## tin(IV) oxide (space group P$\bar{3}$m1, No. 164), two-dimensional (2D) nanosheet, 3 layers thick
SevenNet-l3i5+D3(BJ) (machine-learned potential) results
cleavage energy: 0.34 J/m2

## MgCl$_{2}$·H$_{2}$O (space group Pmn2$_{1}$, No. 31)
rev-vdW-DF2 results
density: 2.02 g/cm³

## tetragonal zircon bismuth vanadium tetraoxide (space group I4$_{1}$/amd, No. 141)
HSE06 results
calculated band gap: 3.70 eV

## KMn$_{2}$O$_{4}$ (space group P2$_{1}$/m, No. 11)
r²SCAN+U results
density: 3.75 g/cm³
energy above competing phases: 8 meV/atom

## Au$_{3}$ScCl$_{6}$ (space group P$\bar{3}$1c, No. 163)
HSE06 results
calculated band gap: 2.61 eV

## FeV$_{2}$O$_{6}$ (space group P4$_{2}$/mnm, No. 136)
r2SCAN results
net moment: 0.44 μB/atom

## hexagonal caesium tetrafluoroaluminate (space group P$\bar{6}$2m, No. 189), temperature: 300
PET-MAD, anharmonic (SCPH), static frequency at 300 K, on a structure that the potential relaxed and DFT didn't results
static frequency of the lowest optical mode at Γ at 300 K by SCPH in a learned potential: 51 cm⁻¹

## CdCl2-type cadmium dibromide, P = 4 GPa
PBE+D3(BJ) results
volume: 25.6 Å³/atom

## KRh$_{2}$P$_{2}$ (space group I4/mmm, No. 139)
r²SCAN+rVV10 results
volume: 19.6 Å³/atom
lab value: volume = 19.59 Å³/atom (diffraction)

## aurous chloride (space group P4$_{2}$/ncm, No. 138)
r²SCAN+rVV10 results
energy of formation: -0.30 eV/atom
lab value: AuCl (I41/amd): formation enthalpy = -35 kJ/mol (298 K)

## BiCl3 (space group P63/m)
r2SCAN results
energy of formation: -1.12 eV/atom
lab value: BiCl3 (phase not stated): formation enthalpy = -0.9823 eV/atom (298 K)

## Ta$_{2}$VRh (space group Fm$\bar{3}$m, No. 225)
r2SCAN results
energy of formation: -0.27 eV/atom

## Co2MnWO6 (space group No. 146)
r²SCAN+U results
remark: the magnetic order is undecided
largest atomic moment: 4.11 μB
magnetisation: 0.00 T
lead of parallel spins over the best other order: -23.3 meV per magnetic atom

## HfNb$_{2}$VO$_{8}$ (space group Pmmm, No. 47)
PET-OMat-S (machine-learned potential) results
bulk modulus: 203 GPa

## AcHO (space group P-43m)
r2SCAN results
volume: 17.8 Å³/atom

## PtNi2 (space group Immm)
PBE results
lattice constant a: 2.667 Å
lattice constant b: 3.617 Å
lattice constant c: 7.845 Å
density: 13.71 g/cm³
mean distance to the nearest neighbour: 2.575 Å

## Al5P4As (space group R3m), (11-20) surface, 7.8 Å film
LDA results
remark: doubtful: it includes the strain energy of another functional's geometry
surface energy: 1.04 J/m2

## BaMn$_{2}$N$_{2}$ (space group P$\bar{3}$m1, No. 164)
r2SCAN results
largest atomic moment: 3.36 μB
magnetisation: 0.00 T
size of the spin polarisation at Fermi level: 0.0 %

## Rb2ThF6 (space group P-62m)
r²SCAN+rVV10 results
remark: without LO-TO splitting
top optical phonon: 447 cm-1

## Mg$_{6}$PdAl$_{2}$ (space group P$\bar{6}$2m, No. 189)
r2SCAN results
net moment: 0.00 μB/atom

## BeSiO$_{3}$ (space group R$\bar{3}$c, No. 167)
HSE06 results
calculated least direct gap: 8.12 eV

## Th$_{5}$SbTe$_{4}$ (space group I4/m, No. 87)
r2SCAN results
density: 9.38 g/cm³
energy above competing phases: 55 meV/atom
cohesive energy: 5.29 eV/atom
states at Fermi level: 0.84 per eV per atom

## RbMnAs (space group P4/nmm, No. 129)
HSE06 results
volume: 27.7 Å³/atom
lab value: volume = 26.02 Å³/atom (diffraction)

## TlVWO$_{6}$ (space group Ima2, No. 46), temperature: 1200
PET-MAD corrected by r²SCAN results
mean linear thermal expansion from 300 K to 1200 K in dynamics under a potential corrected by DFT: 8.2 10⁻⁶/K
size of the mean linear thermal expansion from 300 to 1200 K: 8.2 10⁻⁶/K

## CsCl-type MgAg
r2SCAN results
volume: 18.0 Å³/atom
lab value: volume = 18.00 Å³/atom (diffraction)

## tetragonal BaO2 (space group I4/mmm)
r2SCAN results
hole mass (harmonic mean over directions): 3.027 m_e

## rock-salt hafnium(III) nitride (space group Fm$\bar{3}$m, No. 225), (110)-plane biaxial strain: +1.2%
PET-MAD-S 1.6 (machine-learned potential) results
volume: 11.8 Å³/atom
lab value: unstrained HfN (Fm-3m): volume = 11.53 Å³/atom (diffraction)

## Cd4TeS3 (space group P-43m)
LDA results
lowest optical phonon at the zone centre (negative if imaginary): 44.41 cm⁻¹

## LiCuMnS$_{2}$ (space group I2$_{1}$2$_{1}$2$_{1}$, No. 24)
r2SCAN results
largest altermagnetic splitting: 0.29 eV
mean altermagnetic splitting: 0.049 eV
lead of the best altermagnetic order over the best other: 27.1 meV per magnetic atom

## Zr$_{3}$C$_{2}$N (space group I4/mmm, No. 139)
PBEsol results
phonon-limited resistivity at 300 K: 14.9 μΩ cm

## zinc tungsten oxide (space group P2/c, No. 13)
PBEsol results
lattice constant a: 4.664 Å
lattice constant b: 5.710 Å
lattice constant c: 4.910 Å
lab value: a = 4.699, b = 5.729, c = 4.937 Å (single crystal, 293 K, single-crystal X-ray diffraction, on the paper's own axes)

## HfMoSi (space group P3m1, No. 156)
PBEsol results
volume: 17.3 Å³/atom